DFT results

Calculations on Gd(OH)2Cl (space group P21/m) with DFT (r2SCAN) yield a volume of 12.1 Å³ per atom. As measured, it has a volume of 12.00 Å³/atom (141 K, diffraction). Calculations on Ag2AlInO4 (space group P-3m1) with DFT (r2SCAN) yield a volume of 12.8 Å³ per atom.